DFT results

YPdGa (P$\bar{6}$2m) ((0001) biaxial strain, ε = -2.4%) was studied in PBEsol, where its volume equals 18.9 Å³/atom. Within HSE06, SnGeS3 (P21/c) is found to have a calculated minimum direct band gap of 2.34 eV, a calculated electronic band gap E$_g$ with SOC included of 2.16 eV and a calculated SOC-corrected minimum direct gap of 2.33 eV. Measurements on it find a band gap of 2.23 eV.